First-principles data

Task: estimate the r2SCAN+rVV10 shifted to the HSE06 gap result for rhombohedral NpTl$_{3}$Sb$_{3}$Se$_{8}$ (space group R-3m, no. 166).
Answer: static index of refraction (electronic only) 3.81, high-frequency relative permittivity 14.6, n(589 nm) 4.87, static electronic birefringence 0.001, double refraction for 589 nm light 0.346 and photon energy at which the direct absorption coefficient reaches 1 μm⁻¹ 1.06 eV

Q: What does DFT-r2SCAN give for triclinic AuYb$_{3}$O$_{6}$ (space group P-1, no. 2)?
A: The ΔH$_{f}$ is -2.68 eV atom⁻¹.

Q: What does DFT-r2SCAN give for hexagonal Zr$_{2}$SiC (space group P6$_{3}$/mmc, no. 194)?
A: The ΔH$_{f}$ is -0.87 eV atom⁻¹.

Q: What does r2SCAN+U give for Tl2Ni2TeO6 (space group C2/m)?
A: The VB1–VB2 splitting in the spin channel of the VBM is 0.22 eV.

Task: estimate the r2SCAN+rVV10 result for rhombohedral ZrGa$_{2}$I$_{6}$ (space group R-3, no. 148) (at 300 K).
Answer: a-axis lattice thermal conductivity 0.64 W/m-K, κ$_{L}$,b 0.64 W/m-K and lattice thermal conductivity along the c axis 0.28 W/m-K

Q: What does DFT-HSE06 give for RaErAgTe3 (space group Cmcm) (remark: 4f levels left out)?
A: The theoretical minimum direct energy gap is 1.74 eV, the theoretical band gap with SOC is 1.14 eV and the theoretical spin-orbit-corrected direct band-gap energy is 1.51 eV.

Task: estimate the r2SCAN+rVV10 result for a-In$_{2}$O$_{3}$–SnO$_{2}$–SiO$_{2}$ (78.6 mol% In$_{2}$O$_{3}$, 12.5 mol% SnO$_{2}$, 8.9 mol% SiO$_{2}$) (remark: a learned potential made the glass).
Answer: density 6.606 g/cm³, E 107.957 GPa, mean cationic coordination number ⟨CN⟩ 5.591, mean bond length 2.136 Å and formation energy -1.848 eV atom⁻¹

Task: estimate the DFT-r2SCAN result for orthorhombic Ga$_{3}$PtLa$_{2}$ (space group Pmm2, no. 25).
Answer: real dielectric function ε$_{1}$(633 nm) -0.35 and imaginary part of the dielectric constant at a wavelength of 633 nm 11

Q: What does DFT-r2SCAN give for hexagonal InNb$_{4}$C$_{2}$As (space group P-6m2, no. 187)?
A: The electric field gradient V$_{zz}$ at As is -4.23 ×10²¹ V/m², the asymmetry parameter η of the As EFG tensor is 0.00, the magnitude of the As quadrupole coupling constant is 31.8 MHz and the maximum arsenic nuclear quadrupole resonance (NQR) frequency is 15.9 MHz.

Q: What does DFT-r2SCAN give for tetragonal In$_{15}$Co$_{2}$Eu$_{3}$ (space group P4/mbm, no. 127)?
A: The per-atom electron population of the occupied In(5s) states is 1.1, the centre of gravity of the occupied In 5s states with respect to the Fermi energy is -5.45 eV, the per-atom electron population of the occupied In(5p) states is 1.9 and the centre of gravity of the occupied In 5p states with respect to the Fermi energy is -3.27 eV.

Task: estimate the r2SCAN+rVV10 result for cubic K$_{2}$TaCl$_{6}$ (potassium hexachlorotantalate(IV)) (space group Fm-3m, no. 225).
Answer: effective density of states at the valence band edge at room temperature 4.1e+20 per cm³

Task: estimate the N12-SX result for tetragonal NiMg$_{2}$ (space group I4/mcm, no. 140) (remark: doubtful).
Answer: electronic DOS in a window of about ±0.2 eV centered on the Fermi energy 0.209 states/eV per atom

Q: What does r2SCAN+rVV10 shifted to the HSE06 gap give for monoclinic C$_{12}$H$_{16}$CoN$_{2}$O$_{6}$ (space group C2/c, no. 15)?
A: The static index of refraction (electronic only) is 1.65, the high-frequency relative permittivity is 2.71, the n(589 nm) is 1.67, the static electronic birefringence is 0.186, the double refraction for 589 nm light is 0.203 and the Abbe value is 41.

Q: What does vdW-DF2 give for orthorhombic AlO (aluminum monoxide) (space group Imm2, no. 44) (-3% biaxial strain in the (010) plane)?
A: The theoretical energy gap is 2.68 eV.

Task: estimate the DFT-r2SCAN result for La3MgZn (space group Cmcm).
Answer: B$_{0}$ 34 GPa

Task: estimate the r2SCAN+rVV10 result for tetragonal ordered KIn$_{0.5}$Al$_{0.5}$Se$_{2}$ (space group I-4, no. 82).
Answer: E_above_hull 50 meV/atom, cohesive energy E$_{c}$ 3.56 eV atom⁻¹ and density 3.74 g/cm³

Q: What does HSE06, on the structure from r2SCANh, of the electrons alone, at long wavelengths give for CsRbLuGaO4 (space group I-4)?
A: The n$_{HSE06}$ is 1.722 and the HSE06 birefringence is 0.024.

Q: What does DFT-r2SCAN give for tetragonal AuHf$_{2}$ScN (space group P4/mmm, no. 123)?
A: The minimum Sc–N interatomic distance is 2.18 Å, the minimum Hf–N interatomic distance is 2.19 Å and the minimum Hf–Au interatomic distance is 3.09 Å.

Q: What does DFT-r2SCAN give for orthorhombic AlZnAg$_{2}$ (space group Imm2, no. 44)?
A: The electric field gradient V$_{zz}$ at Zn is -0.15 ×10²¹ V/m², the asymmetry parameter η of the Zn EFG tensor is 0.44, the magnitude of the Zn quadrupole coupling constant is 0.429 MHz, the maximum zinc nuclear quadrupole resonance (NQR) frequency is 0.124 MHz, the electric field gradient V$_{zz}$ at Al is -0.45 ×10²¹ V/m² and the asymmetry parameter η of the Al EFG tensor is 0.09.

Task: estimate the r2SCAN+rVV10 result for Ni$_{3}$Sn$_{4}$ (001) grown on ZnSe (100) (remark: this method failed a lab check: work of separation).
Answer: work of separation per unit area 0.839 J/m2

Q: What does DFT-r2SCAN give for orthorhombic Nb$_{2}$TaGe$_{6}$ (space group C222, no. 21)?
A: The N_5d(E$_{F}$) of Ta in states/(eV·Ta atom) is 0.82, the N_4d(E$_{F}$) of Nb in states/(eV·Nb atom) is 0.96, the N_4s(E$_{F}$) of Ge in states/(eV·Ge atom) is 0.035 and the N_4p(E$_{F}$) of Ge in states/(eV·Ge atom) is 0.16.

Q: What does r2SCAN+D3(BJ) give for tetragonal CuAlS$_{2}$ (copper aluminum disulfide) (space group P4$_{2}$/m, no. 84)?
A: The cell volume per atom is 22.3 Å³ per atom.
Experiment gives CuAlS2 (I-42d) a volume of 18.57 Å³/atom (diffraction).

Task: estimate the r2SCAN with HSE06 band edges result for the $\mathrm{Li_{Ca}}$ defect in rhombohedral CaGeB$_{2}$O$_{6}$ (space group R-3, no. 148) (in the growth that favours it most) (remark: further charges may be stable).
Answer: defect formation energy E^f for a mid-gap Fermi level 0.54 eV

Q: What does r2SCAN with HSE06 band edges give for the $\mathrm{Nb_{Bi}}$ defect in triclinic Nb$_{3}$Bi$_{7}$O$_{18}$ (space group P1, no. 1) (site 1a at 0.62 0.8 0.62) (remark: further charges may be stable)?
A: The N$_{unpaired}$ (q = +2) is 0.00 and the N$_{unpaired}$ (q = +1) is 1.

Task: estimate the r2SCAN with HSE06 band edges result for the $\mathrm{Sc_{Hf}}$ defect in monoclinic Hf$_{3}$N$_{4}$ (hafnium(IV) nitride) (space group C2/m, no. 12) (site 4i at 0.23 0 0.73, in the growth that favours it most).
Answer: formation energy at the VBM for charge state 0 2.58 eV and formation energy at the VBM for charge state -1 2.58 eV

Q: What does DFT-r2SCAN give for monoclinic Ni$_{2}$MoTa$_{3}$B$_{4}$ (space group Cm, no. 8)?
A: The ΔH$_{f}$ is -0.69 eV atom⁻¹.

Q: What does DFT-r2SCAN give for the (101) face of tetragonal InIr$_{2}$Nb$_{2}$Sb (space group I-42d, no. 122) (Ir termination above NbSb and, on the other side, NbSb termination above Ir)?
A: The mean surface energy γ is 2.29 J/m2 and the isotropic part of the mean tensile surface stress is 2.2 N/m.

Q: What does DFT-r2SCAN give for rhombohedral SnRh$_{4}$Mg$_{3}$ (space group R-3m, no. 166)?
A: The interband contribution to ε$_{2}$ at 0.5 eV is 21, the interband contribution to ε$_{2}$ at 0.75 eV is 22, the interband contribution to ε$_{2}$ at 1 eV is 20, the interband contribution to ε$_{2}$ at 1.25 eV is 20, the interband contribution to ε$_{2}$ at 1.5 eV is 20 and the interband contribution to ε$_{2}$ at 2 eV is 15.

Q: What does DFT-r2SCAN give for monoclinic CuTa$_{2}$P$_{6}$O$_{21}$ (space group P2$_{1}$/c, no. 14)?
A: The average electron effective mass is 16.00 m_0.

Task: estimate the DFT-r2SCAN result for orthorhombic LaBaNSe (space group Pca2$_{1}$, no. 29).
Answer: theoretical energy gap 1.50 eV

Q: What does DFT-r2SCAN give for tetragonal Bi$_{2}$Pd$_{4}$Hf$_{3}$Sb$_{2}$ (space group I-42m, no. 121) (at 300 K)?
A: The κ$_{lat}$ is 5.9 W/m-K, the lattice thermal conductivity without isotope scattering is 5.9 W/m-K, the lattice thermal conductivity at a grain size of 100 nm is 2.9 W/m-K, the phonon thermal diffusivity is 3.5 mm²/s, the isochoric heat capacity per unit volume is 1.71 MJ/(m³ K) and the heat-capacity-weighted anharmonic linewidth (% of frequency) is 0.79.

Task: estimate the DFT-r2SCAN result for Y2Ni2Ag (space group Cmmm).
Answer: DOS at the Fermi level 0.77 per eV per atom